r²SCAN run on Mg2RuGa in P63/mmc finished: average volume per atom = 17.5 Å³ per atom
r²SCAN run on MgHfZn2 in P4/mmm finished: average volume per atom = 17.4 Å³ per atom
r²SCAN run on Hf3Co2Zn3 in P-62m finished: average volume per atom = 16.1 Å³ per atom
r²SCAN run on YZnGa2 in Cmcm finished: average volume per atom = 18.8 Å³ per atom
r²SCAN run on Hf2Pb2B in R-3m finished: average volume per atom = 21.4 Å³ per atom
r2SCAN+D3(BJ) run on Sb2Sc2Se3Te3 in R3m finished: average volume per atom = 27.9 Å³ per atom
rev-vdW-DF2 run on Y3Pt2Ga in P4/mmm finished: average volume per atom = 21.7 Å³ per atom
r2SCAN+U run on Mg30MnSnO32 in P4/mmm finished: average volume per atom = 9.7 Å³ per atom
r²SCAN run on CoMn in P4/mmm (remark: doubtful: the cell isn't fully relaxed) finished: average volume per atom = 12.2 Å³ per atom
r2SCAN+rVV10 run on NaOsH2Cl8 in C2/m finished: average volume per atom = 22.6 Å³ per atom
r²SCAN run on NaAsSe2 in R3m finished: average volume per atom = 23.3 Å³ per atom [experimental value: NaAsSe2 (Pc): volume 25.47 Å³/atom (100 K, diffraction)]
r2SCAN+rVV10 run on La4BBrCl4 in C2/m finished: average volume per atom = 30.0 Å³ per atom
r2SCAN+rVV10 run on Ag2HgGeSe2S2 in Fmm2 finished: average volume per atom = 24.4 Å³ per atom
r²SCAN run on lead pyrotantalate (Pb2Ta2O7) in Ima2 finished: average volume per atom = 14.2 Å³ per atom
PBEsol run on Co2Cu3NiAl6 in Pm finished: average volume per atom = 12.1 Å³ per atom
rigid-ion Morse (force field) run on Mg4Zn3O7 in I4/mmm, under biaxial strain of -1.5% in the (001) plane finished: average volume per atom = 9.2 Å³ per atom
PET-MAD-S 1.6+D3(BJ) (machine-learned potential) run on orthorhombic I in Cmce finished: average volume per atom = 40.4 Å³ per atom [experimental value: volume 41.15 Å³/atom (100 K, diffraction)]
PET-OMat-S (machine-learned potential) run on Co3IrGe4 in Pm (remark: doubtful: it relaxed to a cell whose proportions differ from the given one's by over 8%) finished: average volume per atom = 14.1 Å³ per atom
r2SCAN+rVV10 run on tin(IV) selenite (Sn(SeO3)2) in R3 finished: average volume per atom = 14.4 Å³ per atom
SevenNet-0 (machine-learned potential) run on Y6As5S in C2/m, under biaxial strain of +1% in the (001) plane finished: average volume per atom = 24.6 Å³ per atom
r2SCANh run on B1 gadolinium nitride finished: average volume per atom = 15.4 Å³ per atom [experimental value: volume 15.62 Å³/atom (diffraction)]
r²SCAN run on BaSr3Ti4O12 in P4/mmm finished: average volume per atom = 12.1 Å³ per atom
EAM (force field) run on MgAgAl in Imma finished: average volume per atom = 18.8 Å³ per atom
r²SCAN run on HfZrNi2Cu2In2 in P-4m2 finished: average volume per atom = 15.7 Å³ per atom
optB86b-vdW run on TaBSe in R-3m finished: average volume per atom = 15.0 Å³ per atom
SG4 run on Cu2GaAlSe4 in Aem2, under biaxial strain of +1.2% in the (001) plane finished: average volume per atom = 21.6 Å³ per atom
r²SCAN run on Hf3Au4 in I4/mmm finished: average volume per atom = 18.9 Å³ per atom
r2SCAN+rVV10 run on Ti2SbTe in P-6m2 finished: average volume per atom = 22.0 Å³ per atom
r²SCAN run on HfTi2N3 in C2/c finished: average volume per atom = 10.3 Å³ per atom
r²SCAN run on Re3C2 in P6_3/mmc finished: average volume per atom = 10.9 Å³ per atom
r²SCAN run on CsIrTeO6 in Imma finished: average volume per atom = 14.6 Å³ per atom
r²SCAN run on Cd2GeSe4 in Fmm2 finished: average volume per atom = 28.8 Å³ per atom